- Zr6NiRu5 (space group Immm): r2SCAN volume per atom 17 Å³/atom
- Ti2C (space group Pnma): r2SCAN volume per atom 13 Å³/atom
- BaSc2HfO6 (space group P4/mmm): PBEsol volume per atom 13 Å³/atom
- Ba6FeCoC8 (space group P-1): HSE06 (remark: doubtful) volume per atom 22 Å³/atom
- Y3CoTe (space group P2_1/m): r2SCAN+rVV10 volume per atom 26 Å³/atom
- K2PaF7 (space group C2/c): r2SCAN volume per atom 15 Å³/atom; vs measured: volume 15.44 Å³/atom (diffraction)
- Tb4Ga2O9 (space group P21/c): r2SCAN volume per atom 14 Å³/atom
- ordered Mg0.25Cd0.5Zn0.25O (space group R3m): vdW-DF3-opt1 volume per atom 14 Å³/atom
- Sr6Au5 (space group Immm): r2SCAN volume per atom 30 Å³/atom
- PbCdSTe (space group R3m), biaxial ε_∥ = -1.5%, (0001) plane: MACE-MPA-0 (machine-learned potential) volume per atom 28 Å³/atom
- ZnPb4SSe4 (space group I4/m): PBEsol volume per atom 26 Å³/atom
- Cu2SiTe3 (space group Imm2): r2SCAN+rVV10 volume per atom 26 Å³/atom
- Pb2HgCl4 (space group C2/m): r2SCAN+rVV10 volume per atom 34 Å³/atom
- ordered Mg0.2Zn0.8S0.2Se0.8 (space group R3m): PBEsol volume per atom 22 Å³/atom
- ZrSe2O6 (space group P-3m1), biaxial ε_∥ = +1.5%, (0001) plane: r2SCAN+D3(BJ) volume per atom 16 Å³/atom
- K5O2Br (space group Cmcm): r2SCAN+rVV10 volume per atom 29 Å³/atom
- IrN2O7 (space group P2_1): r2SCAN+rVV10 volume per atom 11 Å³/atom
- KOs2O8 (space group P-1): r2SCAN+rVV10 volume per atom 16 Å³/atom
- Ge5Si (space group P3m1): r2SCAN volume per atom 22 Å³/atom
- MnPt5Ga4 (space group P4/mmm): HSEsol volume per atom 15 Å³/atom
- NbPd4 (space group I4/m): r2SCAN volume per atom 15 Å³/atom
- CsZr16Se18 (space group Pmm2): r2SCAN volume per atom 22 Å³/atom
- Ti2Al0.75Sn0.25C (space group P63/mmc), random alloy: r2SCAN volume per atom 14 Å³/atom
- GdPt2 (space group Fd-3m): vdW-DF-cx volume per atom 19 Å³/atom; vs measured: volume 18.54 Å³/atom (diffraction)
- Sr2NiBON (space group P4/nmm): r2SCAN+rVV10 volume per atom 14 Å³/atom
- rutile MgF2 (space group P42/mnm): HSE06 volume per atom 11 Å³/atom; vs measured: volume 10.87 Å³/atom (diffraction)
- LaAl(BO3)2 (space group R-3): r2SCAN volume per atom 11 Å³/atom
- Au4Sn (space group I-42m): PBEsol volume per atom 21 Å³/atom
- TaWIr2 (space group Pmmm): r2SCAN volume per atom 15 Å³/atom
- ZnCN2 (space group R-3m): r2SCAN volume per atom 11 Å³/atom; vs measured: ZnCN2 (I-42d): volume 13.16 Å³/atom (293 K, diffraction)
- Cs2CeSe2I2 (space group I4/mmm): r2SCAN+rVV10 volume per atom 42 Å³/atom
- Pd2NiSn4 (space group R-3m): HSE06 volume per atom 20 Å³/atom